CrMoCN [P-3m1, No. 164] by PBEsol+DMFT => electronic heat capacity coefficient γ 4.252 mJ/(mol K²)
CoNiAgSb<sub>4</sub> [C2/m, No. 12], -1% biaxial strain in the (010) plane by PBEsol+DMFT => electronic heat capacity coefficient γ 11.256 mJ/(mol K²)
Ru4Ni2Pd3 [Immm] by PBEsol+DMFT => electronic heat capacity coefficient γ 35.190 mJ/(mol K²)
(0001)-oriented Ni<sub>3</sub>Ge<sub>2</sub> surface [R-3m, No. 166], 18.3 Å film by PBEsol+DMFT => electronic heat capacity coefficient γ 8.275 mJ/(mol K²)
MnFeGe<sub>2</sub> [P4/mmm, No. 123] by PBEsol+DMFT => electronic heat capacity coefficient γ 16.784 mJ/(mol K²)
Nb<sub>2</sub>PtCu [C2/m, No. 12] by PBEsol+DMFT => electronic heat capacity coefficient γ 8.008 mJ/(mol K²)
(100)-oriented SrNiSiN surface [P4/nmm, No. 129], 7.5 Å film by PBEsol+DMFT => electronic heat capacity coefficient γ 1.900 mJ/(mol K²)
Hf<sub>2</sub>Ir<sub>2</sub>Co<sub>2</sub>GaAl [P-4m2, No. 115], -1.6% biaxial strain in the (001) plane by PBEsol+DMFT => electronic heat capacity coefficient γ 34.936 mJ/(mol K²)
Ti<sub>3</sub>Ir<sub>2</sub>Ge<sub>3</sub> [P-62m, No. 189] by PBEsol+DMFT => electronic heat capacity coefficient γ 18.856 mJ/(mol K²)
Ni<sub>3</sub>P<sub>2</sub> [P-4m2, No. 115], +1% uniaxial strain along [100] by PBEsol+DMFT => electronic heat capacity coefficient γ 9.530 mJ/(mol K²)
RuO2 [P42/mnm] by PBEsol+DMFT => electronic heat capacity coefficient γ 13.329 mJ/(mol K²) [experiment: Sommerfeld coefficient 5.13 mJ/(mol K²) (from 1.1 to 10 K, from the heat capacity, on a single crystal)]
LaCoSn [P4/nmm] by PBEsol+DMFT => electronic heat capacity coefficient γ 21.351 mJ/(mol K²)